First-principles data

We ran rev-vdW-DF2 on rhombohedral PdPb₄S₄ [R3m, no. 160] and found that its net magnetization is 0.0 μB per atom.
We ran DFT-PBEsol on orthorhombic Pt₄NiRu [Amm2, no. 38] and found that its net magnetization is 0.2 μB per atom.
When the rhombohedral Pt₆Fe₇(101̄1) surface [R3̄m, no. 166] (d_slab = 12.2 Å) is calculated with DFT-r2SCAN, the net magnetization is 1.8 μB per atom.
We ran HSEsol on ScVTa2O8 [P2] (+3% biaxial strain in the (001) plane) and found that its net magnetization is 0.2 μB per atom.
When tetragonal Ga₂AgRh₄Cr [P4/mmm, no. 123] is calculated with DFT-r2SCAN, the net magnetization is 0.0 μB per atom.
When triclinic Pa₅Sr₅O₁₈ [P1̄, no. 2] is calculated with DFT-r2SCAN, the net magnetization is 0.0 μB per atom.
We ran DFT-r2SCAN on cubic MoNp₃K₄O₁₂ [Im3̄m, no. 229] and found that its net magnetization is 0.1 μB per atom.
We ran DFT-HSE06 on paraelectric LiNbO3 [R-3c] and found that its net magnetization is 0.0 μB per atom.
When orthorhombic BiYSe₃ [Pnma, no. 62] is calculated with HSE06+D3, the net magnetization is 0.0 μB per atom.
When trigonal Mo₄MnK₄O₁₅ [P3̄, no. 147] is calculated with r2SCAN+U, the net magnetization is 0.0 μB per atom.
When orthorhombic Pt₃NiW₂ [Pmmn, no. 59] is calculated with DFT-r2SCAN, the net magnetization is 0.0 μB per atom.
When monoclinic RuCsH₂Cl₈ [C2/m, no. 12] is calculated with r2SCAN+rVV10, the net magnetization is 0.0 μB per atom.
When SrGaSn5 [R3m] is calculated with DFT-r2SCAN, the net magnetization is 0.0 μB per atom.
When monoclinic Np₃HgRb₃S₈ [C2/m, no. 12] is calculated with r2SCAN+rVV10, the net magnetization is 0.0 μB per atom.
When tetragonal AlTiY₂N [P4/mmm, no. 123] is calculated with DFT-r2SCAN, the net magnetization is 0.4 μB per atom.
When Sc2In2N3 [P4/mmm] is calculated with DFT-r2SCAN, the net magnetization is 0.0 μB per atom.
We ran DFT-r2SCAN on orthorhombic VRuO₄ [Cmmm, no. 65] and found that its net magnetization is 0.1 μB per atom.
When trigonal Ti₃PO₂ [P3̄m1, no. 164] is calculated with DFT-r2SCAN, the net magnetization is 0.0 μB per atom.
We ran r2SCAN+U on triclinic TaCu₅O₆ [P1̄, no. 2] and found that its net magnetization is 0.0 μB per atom.
When tetragonal NiCo₂Cr [P4/mmm, no. 123] is calculated with DFT-r2SCAN, the net magnetization is 0.0 μB per atom.
We ran DFT-r2SCAN on Ti3WO6(PO4)2 [P1] and found that its net magnetization is 0.0 μB per atom.
We ran DFT-r2SCAN on inverse Heusler CoFe₂Ge (-1% uniaxial strain parallel to [001]) and found that its net magnetization is 1.5 μB per atom. As measured, unstrained CoFe2Ge (F-43m) has a saturation moment per atom of 1.25 μB (polycrystal, 5 K, SQUID magnetometry at 5 T).
We ran DFT-HSE06 on hexagonal InLaO₃ [P6₃/mmc, no. 194] and found that its net magnetization is 0.0 μB per atom.
When monoclinic IrSnCa₂O₆ [P2₁/c, no. 14] is calculated with DFT-r2SCAN, the net magnetization is 0.0 μB per atom.